Computed values

Experiment gives PbS (Fm-3m) a highest zone-centre phonon of 65 cm⁻¹ (at 300 K). r²SCAN+rVV10 gives lead sulfide (PbS) [Cmcm] (remark: without LO-TO splitting) a highest phonon wavenumber at q = 0 (without LO–TO splitting) of 218 cm-1.
rVV10 predicts that a two-dimensional crystal of CoNbTe2 [Cmce] (1-layer) has a cleaving energy of 0.50 J/m2.